DFT results

Task: estimate the r2SCAN+U result for V$_3$CrO$_6$ (P1, triclinic) (remark: the magnetic order is undecided).
Answer: largest atomic moment 2.38 μB and magnetisation 0.00 T

Task: estimate the r²SCAN result for Al$_9$Ni$_2$Ta$_2$Hf$_6$ (P$\bar{6}$m2, hexagonal).
Answer: largest atomic moment 0.29 μB, magnetisation 0.08 T, size of the spin polarisation at Fermi level 13 % and lead of parallel spins over the best other order 0.0 meV per magnetic atom

Task: estimate the r2SCAN+rVV10 result for CoCdTe$_2$ (Pmc2$_1$, orthorhombic).
Answer: largest atomic moment 2.25 μB, magnetisation 0.00 T and lead of parallel spins over the best other order -134 meV per magnetic atom

Q: What does r²SCAN give for PbLa$_3$H (Pm$\bar{3}$m, cubic)?
A: The largest atomic moment is 0.15 μB, the magnetisation is 0.15 T and the size of the spin polarisation at Fermi level is 51 %.

Q: What does r2SCAN+U give for Fe$_3$Li$_2$F$_8$ (P$\bar{1}$, triclinic)?
A: The largest atomic moment is 3.45 μB, the magnetisation is 0.32 T and the lead of parallel spins over the best other order is -14 meV per magnetic atom.

Task: estimate the r²SCAN result for CmVO$_4$ (I4$_1$/amd, tetragonal).
Answer: largest atomic moment 6.44 μB, magnetisation 0.00 T and lead of parallel spins over the best other order -12 meV per magnetic atom

Q: What does r²SCAN give for Pt$_2$Mn (Pnma, orthorhombic)?
A: The largest atomic moment is 4.05 μB, the magnetisation is 0.00 T, the size of the spin polarisation at Fermi level is 0.0 % and the lead of parallel spins over the best other order is -131.1 meV per magnetic atom.

Q: What does rev-vdW-DF2 give for Cu3OCl4 (P2/c)?
A: The largest atomic moment is 0.42 μB, the magnetisation is 0.00 T and the lead of parallel spins over the best other order is -37 meV per magnetic atom.

Q: What does r²SCAN give for Gd2MgHg (Fm-3m)?
A: The largest atomic moment is 7.39 μB, the magnetisation is 1.72 T, the size of the spin polarisation at Fermi level is 2 % and the lead of parallel spins over the best other order is 15 meV per magnetic atom.

Q: What does r²SCAN give for PtU (Cmcm, orthorhombic)?
A: The largest atomic moment is 2.29 μB, the magnetisation is 0.00 T, the size of the spin polarisation at Fermi level is 0.0 % and the lead of parallel spins over the best other order is -13.4 meV per magnetic atom.
Experiment gives it a saturation moment per atom of 0.113 μB (CrB type).

Task: estimate the r2SCAN+U result for Fe$_2$PbKO$_3$F$_3$ (R32, rhombohedral).
Answer: largest atomic moment 3.80 μB, magnetisation 0.00 T and lead of parallel spins over the best other order -282 meV per magnetic atom

Task: estimate the r²SCAN result for Hf$_2$CrLiN$_4$ (I$\bar{4}$m2, tetragonal).
Answer: largest atomic moment 2.42 μB, magnetisation 0.00 T and lead of parallel spins over the best other order -106 meV per magnetic atom

Task: estimate the r²SCAN result for Fe$_3$N (P6$_3$22, hexagonal).
Answer: largest atomic moment 2.39 μB, magnetisation 2.08 T, size of the spin polarisation at Fermi level 12 % and lead of parallel spins over the best other order 52.9 meV per magnetic atom
When it is measured, the ordered moment is 2.2 μB (powder, for Fe, 4.2 K, time-of-flight neutron diffraction) and the saturation magnetisation is 1.407 T (ε, 298 K).

Task: estimate the r²SCAN result for TcSc$_2$O$_5$ (C2/m, monoclinic).
Answer: largest atomic moment 1.11 μB and magnetisation 0.25 T

Task: estimate the GGA-PBE result for Mn$_2$BaGe$_2$ (I4/mmm, tetragonal).
Answer: largest atomic moment 3.17 μB, magnetisation 0.00 T, size of the spin polarisation at Fermi level 0.0 % and lead of parallel spins over the best other order -79 meV per magnetic atom
Measurements on it find an ordered moment of 3.66 μB (for Mn, 2 K, neutron powder diffraction).

Task: estimate the r2SCAN+rVV10 result for CrLiTe$_2$ (P$\bar{3}$m1, trigonal).
Answer: largest atomic moment 3.19 μB, magnetisation 0.00 T and lead of parallel spins over the best other order -4 meV per magnetic atom
As measured, it has an ordered moment of 3.09 μB (for Cr, 1.8 K, neutron powder diffraction).

Task: estimate the r²SCAN result for RhFe$_5$N$_4$ (P$\bar{4}$m2, tetragonal).
Answer: largest atomic moment 3.03 μB, magnetisation 0.38 T, size of the spin polarisation at Fermi level 30 % and lead of parallel spins over the best other order -89 meV per magnetic atom

Task: estimate the r2SCAN+U+rVV10 result for W$_2$HBr$_5$ (Ama2, orthorhombic).
Answer: largest atomic moment 1.05 μB, magnetisation 0.00 T and lead of parallel spins over the best other order -808.1 meV per magnetic atom

Q: What does r²SCAN give for AgO (P4/mbm) (remark: the magnetic order is undecided)?
A: The largest atomic moment is 0.20 μB, the magnetisation is 0.09 T, the size of the spin polarisation at Fermi level is 25 % and the lead of parallel spins over the best other order is 0.0 meV per magnetic atom.

Q: What does r²SCAN give for CeHfCo4B4 (P4/mmm)?
A: The largest atomic moment is 0.54 μB, the magnetisation is 0.08 T, the size of the spin polarisation at Fermi level is 20 % and the lead of parallel spins over the best other order is 15 meV per magnetic atom.

Task: estimate the r²SCAN result for In$_3$Y$_4$Lu (P$\bar{3}$1m, trigonal) (remark: the magnetic order is undecided).
Answer: largest atomic moment 0.07 μB, magnetisation 0.04 T, size of the spin polarisation at Fermi level 29 % and lead of parallel spins over the best other order 2 meV per magnetic atom

Q: What does r2SCAN+rVV10 give for MoRuF$_6$ (R$\bar{3}$, rhombohedral)?
A: The largest atomic moment is 1.57 μB, the magnetisation is 0.23 T and the lead of parallel spins over the best other order is 28 meV per magnetic atom.

Task: estimate the r²SCAN result for V$_2$NaO$_4$ (Pnma, orthorhombic).
Answer: largest atomic moment 1.23 μB, magnetisation 0.50 T, size of the spin polarisation at Fermi level 100 % and lead of parallel spins over the best other order 20 meV per magnetic atom

Task: estimate the r²SCAN result for pyrochlore Ti$_2$Gd$_2$O$_7$.
Answer: largest atomic moment 6.82 μB, magnetisation 0.00 T and lead of parallel spins over the best other order -3 meV per magnetic atom
In the lab, Ti2Gd2O7 (Fd-3m) shows an ordered moment of 7 μB (pyrochlore, polycrystal, for Gd, 0.8 K, on the ordered three quarters of Gd spins, intermediate phase, 160Gd-enriched, polarised neutron diffraction).